Lu$_{2}$AlSi$_{2}$ [Immm, orthorhombic] by r²SCAN => atomic volume 18.9 Å³ per atom [observed: volume 19.07 Å³/atom (diffraction)]
Nb3Mo [Fmmm] by GGA-PBEsol => atomic volume 16.8 Å³ per atom
GaBNAs [P-6m2], -3% biaxial strain in the (0001) plane by r2SCAN+D3(BJ) => atomic volume 15.1 Å³ per atom
Ag$_{2}$Cr$_{3}$TaS$_{8}$ [R$\bar{3}$m, rhombohedral] by r²SCAN => atomic volume 19.3 Å³ per atom